DFT results

Q: What does DFT-r2SCAN give for Na2(SH)(SeH) (space group Pmc21, #26)?
A: The formation energy relative to the convex hull is 7 meV per atom, the E_coh is 2.80 eV atom⁻¹ and the crystallographic density Dx is 1.87 g/cm3.

Task: estimate the r2SCAN+SOC result for V3Mn5 (space group Cmmm, #65).
Answer: μ₀M_spin 0.52 T

Q: What does DFT-r2SCAN give for SrB2O4 (strontium metaborate) (space group Cc, #9)?
A: The formation energy relative to the convex hull is 49 meV per atom, the E_coh is 6.52 eV atom⁻¹ and the crystallographic density Dx is 3.72 g/cm3.

Task: estimate the DFT-r2SCAN result for Zr2O (space group Pnnm).
Answer: modulus of rigidity 102 GPa, elastic modulus 254 GPa, Poisson coefficient 0.24, crystallographic density Dx 6.92 g/cm3, bulk modulus (K) 165 GPa and universal anisotropy index (5G_V/GR + KV/KR − 6) 0.02

Q: What does r2SCAN+rVV10 give for Rb2U2VSe6 (space group C2/m, #12)?
A: The mean atomic volume is 31.0 A^3/atom.

Task: estimate the DFT-r2SCAN result for Ta4NiAl (space group P4/mcc, #124).
Answer: mean atomic volume 16.4 A^3/atom

Task: estimate the DFT-PBEsol result for ZrNb2MoGe4 (space group R-3m, #166).
Answer: mean atomic volume 16.7 A^3/atom

Task: estimate the DFT-r2SCAN result for the Si0.5Ge0.5/Si(111) heterojunction with Ga on an interfacial Ge or Si site (0.65 x 10^14 cm^-2) (remark: the alloy is an ordered stand-in).
Answer: segregation energy from bulk Si -0.22 eV and dopant energy at the interface relative to that in bulk Si0.5Ge0.5 0.07 eV

Task: estimate the DFT-r2SCAN result for LuSF (space group R-3m).
Answer: lowest ω_opt(Γ) (< 0 if imaginary) 45.74 cm^-1, relative permittivity εr (electronic contribution, averaged over directions) 4.597, orientationally averaged refractive index in the long-wavelength limit 2.144 and extraordinary minus ordinary refractive index 0.017

Q: What does r2SCAN with HSE06 band edges give for P incorporated on the Si sublattice in zinc orthosilicate-III (Δμ at the growth limit of lowest defect ΔHf)?
A: The formation energy in the +1 charge state with the Fermi level at the valence band maximum is -3.37 eV and the formation energy in the 0 charge state with the Fermi level at the valence band maximum is 1.21 eV.

Task: estimate the DFT-r2SCAN result for Bi2ZnS4 (space group C2/m, #12).
Answer: bulk modulus divided by modulus of rigidity 2.67, longitudinal acoustic velocity 2.78 km/s, transverse elastic wave velocity vt 1.39 km/s, average speed of sound 1.56 km/s, Debye temperature 161 K and κ_min 0.37 W m⁻¹ K⁻¹

Q: What does DFT-r2SCAN give for BaAg2Ga2 (space group P4/nmm, #129)?
A: The Im ε_inter at ħω = 0.5 eV is 71, the Im ε_inter at ħω = 0.75 eV is 42, the Im ε_inter at ħω = 1 eV is 32, the Im ε_inter at ħω = 1.25 eV is 31, the Im ε_inter at ħω = 1.5 eV is 30 and the Im ε_inter at ħω = 2 eV is 15.

Task: estimate the HISS+SOC result for ordered W0.4Mo0.6S2 (space group Cm, #8).
Answer: calculated minimum direct band gap 2.009 eV
As measured, W0.4Mo0.6S2 (alloy, P63/mmc) has an optical gap of 1.83 eV (film, 5.2 nm, A exciton peak in optical transmission).

Task: estimate the DFT-r2SCAN result for Cu3(P2O7)2 (space group P21/c).
Answer: bulk modulus divided by modulus of rigidity 1.11, longitudinal acoustic velocity 4.93 km/s, transverse elastic wave velocity vt 3.15 km/s, average speed of sound 3.46 km/s, Debye temperature 447 K and κ_min 1.2 W m⁻¹ K⁻¹

Q: What does r2SCAN+rVV10 give for the 119Sn nuclear gamma resonance (NGR) spectrum of Li2PbSnCl6 (space group R3, #146)?
A: The δ(Sn) relative to CaSnO3 or SnO2 is 4.11 mm/s, the electric quadrupole splitting at the tin nucleus is 0.55 mm/s, the EFG tensor eigenvalue Vzz for Sn is -6.62 ×10²¹ V/m² and the η of the EFG at Sn is 0.00.

Q: What does mTASK give for HfTiMoCu(110) surface (space group P4mm, #99) (film 9.1 angstroms in thickness)?
A: The electron work function is 3.88 eV.